DFT results

Bi2 Ni1 Pd1 Sr1 (No. 11) by r²SCAN -> resistivity–mean free path product along the worst axis 37.0 ×10⁻¹⁶ Ω m²
RbCr3S5 (C2/m) by r2SCAN shifted to the HSE06 gap -> calculated E_onset − Eg 0.45 eV, direct absorption onset at α = 10 μm⁻¹ 2.71 eV, direct absorption coefficient at 589 nm 0.00 per μm, limiting efficiency of a 0.5-micrometre-thick solar cell based on the direct absorption spectrum 9.8 %
B2 V1 W1 (No. 26) by r²SCAN -> density of states at the Fermi level 0.44 per eV per atom
Ca2 N4 Np1 Sr1 (No. 74) by r²SCAN -> electron effective mass 6.20 m0
Mg3 Pt12 Sb1 (No. 123) by r²SCAN -> n(Pt 5d) per atom summed over filled states 9.1, normalized first moment of the occupied Pt 5d projected density of states about EF -3.34 eV, n(Sb 5s) per atom summed over filled states 1.7, normalized first moment of the occupied Sb 5s projected density of states about EF -9.96 eV, n(Sb 5p) per atom summed over filled states 3.0, normalized first moment of the occupied Sb 5p projected density of states about EF -5.79 eV
Al1 Cu10 In1 (No. 189), (0001) plane strained biaxially by +2% by PET-OMat-S (machine-learned potential) -> energy relative to the unstrained structure 6.992 meV atom⁻¹, mean in-plane stress (negative in compression) 4.191 GPa
Ba1 Cu1 La1 S3 (No. 62) by r²SCAN -> highest phonon frequency ω_max 297 1/cm, ωLO,max at Γ 294 1/cm, ⟨ωph⟩ 160 1/cm, Debye temperature ΘD based on the mean phonon frequency ⟨ω⟩ 307 K, widest gap in the phonon density of states 26 1/cm, ZPE 29.8 meV atom⁻¹
Ga1 Hf5 N4 (No. 87), 6 GPa by OFR2 -> electronic DOS in a window of about ±0.2 eV centered on the Fermi energy 0.294 states/eV per atom
rock-salt HfN (No. 225), -0.8% [111] uniaxial strain by optB88-vdW -> volume 11.5 A^3/atom; vs experiment: unstrained HfN (Fm-3m): volume 11.53 Å³/atom (diffraction)
Ca2 Ge1 N4 Si1 (No. 7) by r²SCAN -> volumetric mass density 3.83 g cm⁻³, signed distance to the hull of all other phases (positive above) 0 meV atom⁻¹, crystal binding energy relative to isolated atoms 5.11 eV atom⁻¹
Cd2 I1 P3 (No. 15) by r²SCAN -> volume 24.2 A^3/atom; vs experiment: Cd2 I1 P3 (Cc): volume 23.74 Å³/atom (diffraction)
Rh1 Si1 (No. 14), electrons by r2SCAN + SOC (remark: The undoped crystal's own electrons and holes change the coefficient by 10 μV/K or more up to 10²¹ per cm³ at 300 K, up to 10²¹ at 600 K and up to 10²¹ at 900 K, and the second set's often at heavier doping and lower temperature too. Those values hang on the overlap, and on giving electrons and holes the same relaxation time. HSE06 gives these bands no gap) -> thermopower S with 1e+18 carriers/cm³ at 900 K -20 μV K⁻¹, thermopower S with 1e+19 carriers/cm³ at 900 K -21 μV K⁻¹, thermopower S with 1e+20 carriers/cm³ at 900 K -26 μV K⁻¹, thermopower S with 1e+21 carriers/cm³ at 900 K -61 μV K⁻¹
Cu1 Nb1 Ni2 (No. 123), fixed NbIr2Cu cell by HSE06 -> calculated energy band gap 0.00 eV
C10H10N2O7S2Zn2 (No. 15) by r2SCAN+rVV10 -> mh* along b 3.8 m0, mh* at 2° from [101] 7.7 m0, mh* at 11° from [10−1] 45 m0
Al1 Ga1 Se1 Te3 Zn1 (No. 1) by HSE12 -> calculated minimum direct band gap 2.709 eV, reciprocal of the direction-averaged inverse hole effective mass 0.320 m0, G_VRH 22.51 GPa, polycrystalline Young's modulus (Hill) 55.68 GPa, ν_VRH 0.237, longitudinal wave speed cL in a polycrystal 3.592 km s⁻¹
monoclinic ZrO2 (P21/c), Ge on Zr's site next to a vacancy of O by PBE0 -> (2+/0) thermodynamic transition level above the valence band edge 3.44 eV, (0/1-) thermodynamic transition level above the valence band edge 4.56 eV, (1-/2-) thermodynamic transition level above the valence band edge 4.97 eV
Ca2 O4 V1 (No. 139) by PBEsol -> formation energy from the elements -2.88 eV atom⁻¹
Ca2 Hg1 S6 U1 (No. 146) by r2SCAN+rVV10 -> Vzz at the U nucleus -4.59 ×10²¹ V/m², EFG asymmetry (U) 0.00
Ni3Sn4 (C2/m), dilute Ag solute by r²SCAN (remark: it replaces Ni) -> heat of solution ΔH_sol at the solubility limit 0.55 eV, ΔV 12.0 Å³ per solute atom
Cs2Ba2NpO6 (C2/m) by r²SCAN -> E_above_hull 28 meV atom⁻¹, crystal binding energy relative to isolated atoms 5.17 eV atom⁻¹, volumetric mass density 5.63 g cm⁻³, ΔHf (incl. SOC) -2.759 eV atom⁻¹
Sm2Be2GeO7 (P-421m), at 600 K by r²SCAN -> third-order force as a percentage of the second-order force for classical thermal displacements 22, percent of heat-carrying phonon scattering due to four-phonon processes 9, percentage contribution of tunneling to thermal conductivity 17
Nb2 Se6 Ti1 (No. 12) by r2SCAN+rVV10 -> elastic stiffness C46 17.8 GPa
Al1 Cr3 Mg2 S8 (No. 166), for T = 300 K by r²SCAN -> third-order force as a percentage of the second-order force for classical thermal displacements 16, percent of heat-carrying phonon scattering due to four-phonon processes 4, percentage contribution of tunneling to thermal conductivity 2
cotunnite HfO2 (Pnma), electrons by HSE06 + SOC -> (S²σ/τ)_max at T = 300 K 4.4 ×10¹⁰ W/(m K² s), (S²σ/τ)_max at T = 600 K 12 ×10¹⁰ W/(m K² s), (S²σ/τ)_max at T = 900 K 20 ×10¹⁰ W/(m K² s)
Cu5 Zr1 (No. 191) by r²SCAN -> unscreened intraband plasma energy 4.59 eV, lowest unscreened intraband plasma energy over electric-field directions 4.20 eV, energy of the lowest plasmon mode 13.79 eV, plasmonic figure of merit −ε′/ε″ at 633 nm 0.38, absorptance averaged over the solar spectrum in the opaque limit 35 %, T_vis of a 10 nm film 26 %
Mg2AlSbO6 (R3), holes by HSE06 + SOC -> (S²σ/τ)_max at T = 300 K 19 ×10¹⁰ W/(m K² s), (S²σ/τ)_max at T = 600 K 39 ×10¹⁰ W/(m K² s), (S²σ/τ)_max at T = 900 K 47 ×10¹⁰ W/(m K² s)
Ba2SeS (R-3m), electrons by r2SCAN + SOC -> thermopower S with 1e+18 carriers/cm³ at 300 K -500 μV K⁻¹, thermopower S with 1e+19 carriers/cm³ at 300 K -305 μV K⁻¹, thermopower S with 1e+20 carriers/cm³ at 300 K -128 μV K⁻¹, thermopower S with 1e+21 carriers/cm³ at 300 K -32 μV K⁻¹
Sc6O (Pnma) by r²SCAN -> bulk modulus B0 71 GPa
Au7Co (Fm-3m), on the lattice of Ir7Co by r²SCAN -> electronic DOS in a window of about ±0.2 eV centered on the Fermi energy 0.311 states/eV per atom, spin polarization near the Fermi level -16.14 %, C11 452.5 GPa, C12 397.5 GPa, C44 105.2 GPa, maximum local spin moment 1.952 Bohr magnetons
Ir1 P2 Ru1 Y1 (No. 119) by r²SCAN -> unscreened intraband plasma energy 4.51 eV, lowest unscreened intraband plasma energy over electric-field directions 3.88 eV, energy of the lowest plasmon mode 20.03 eV, absorptance averaged over the solar spectrum in the opaque limit 47 %, T_vis of a 10 nm film 30 %, spectral extent of optical hyperbolicity 0.00 eV
Ag1 La2 Pt1 Zn1 (No. 11) by r²SCAN -> Vzz at the Ag nucleus 10.4 ×10²¹ V/m², EFG asymmetry (Ag) 0.01, Vzz at the Zn nucleus -4.06 ×10²¹ V/m², EFG asymmetry (Zn) 0.39, Zn quadrupolar coupling constant CQ (absolute value) 12.0 MHz, highest-frequency Zn NQR line 3.49 MHz
S3 Si1 Sr1 (No. 12) by r2SCAN + SOC -> spin splitting of the valence band 0.00 meV, valence-band spin-splitting coefficient α 0.00 eV Å, CB spin splitting 0.00 meV, spin-splitting coefficient αCB 0.00 eV Å